Bi4Se3 (R-3m, no. 166) | PBEsol | cell volume per atom 29.6 Å^3/atom; vs measured: volume = 30.08 Å³/atom (diffraction)
ZnCdTe2 (P-4m2, no. 115) | r²SCAN+D4 | cell volume per atom 31.4 Å^3/atom